HSE run on RhPt2Zn, (100) film, about 8 Å thick ({110} on the underlying tetragonal axes) finished: calculated electronic band gap = 0.00 eV
r²SCAN run on Zr-Mo-Rh compound Zr3MoRh2 [P-3m1] finished: calculated electronic band gap = 0.00 eV
r2SCAN+U run on Mg6NiMnO8 [P4/mmm] finished: calculated electronic band gap = 2.09 eV
HSE run on lithium silver plutonium bromide (LiAgPuBr6) [P-31c] finished: calculated electronic band gap = 1.50 eV
r²SCAN run on CN4NbTi4 [I4/mmm] finished: calculated electronic band gap = 0.00 eV
G0W0 from r2SCAN run on rock-salt SrTe, geometry optimized at the r²SCAN+rVV10 level finished: calculated electronic band gap = 3.30 eV; vs lab value: smallest direct gap = 3.6 eV (optical spectroscopy)
OFR2 run on cubic BaFeO3 [Pm-3m] finished: calculated electronic band gap = 0.00 eV
r2SCANh run on O15SZn8 [R3] finished: calculated electronic band gap = 3.41 eV
HSE run on calcium cadmium chloride (Ca2CdCl6) [C2/m] finished: calculated electronic band gap = 5.37 eV
HSE run on nickel gold tin antimonide (Ni3AuSn2Sb) [Cm], (001) biaxial strain, ε = +1% finished: calculated electronic band gap = 0.00 eV
r²SCAN run on S2Se2VZr [P-3m1] finished: calculated electronic band gap = 0.00 eV
HSE run on Tl3Y3SnS8 [R-3m] finished: calculated electronic band gap = 0.68 eV
BEEF-vdW run on molybdenum chloride (MoCl4) [Cmmm] finished: calculated electronic band gap = 0.00 eV
HSE run on barium cobalt fluoride (Ba6Co7F26) [Cm] finished: calculated electronic band gap = 4.76 eV
WC run on lead manganese zinc fluoride (PbMnZnF6) [P312] finished: calculated electronic band gap = 1.84 eV
GGA-PBEsol run on Pt-Ag compound Pt2Ag [Cmcm] (remark: doubtful: it relaxed to a cell whose proportions differ from the given one's by over 8%) finished: calculated electronic band gap = 0.00 eV
HSE run on Ca3Lu4O9 [R3] finished: calculated electronic band gap = 5.38 eV
HSE run on PdRb2SSe [C2/m], C2/m ordered phase, 100% dissimilar pairs finished: calculated electronic band gap = 2.09 eV
HSE run on BaSrTi2O6 [Pmm2] finished: calculated electronic band gap = 3.68 eV; vs lab value: Ba0.5Sr0.5TiO3 (alloy, Pm-3m): optical gap = 3.05 eV (film, spin-coated at 5500 rpm on Si(100), annealed 850 C, reflectance Tauc plot)
evGW0@r2SCAN run on Ge2NbO6Sc [Amm2] finished: calculated electronic band gap = 4.79 eV
LDA run on YbCo2Ga2 [I4/mmm], -3% biaxial strain in the (001) plane (remark: 4f levels left out) finished: calculated electronic band gap = 0.00 eV
LDA run on Sc2S2Se [Immm], +2% uniaxial strain along [001], other dimensions held finished: calculated electronic band gap = 0.91 eV
HISS run on BrClHfS2 [P1] finished: calculated electronic band gap = 3.03 eV
r²SCAN run on rubidium silver cadmium fluoride (RbAg3Cd4F12) [Im-3] finished: calculated electronic band gap = 1.55 eV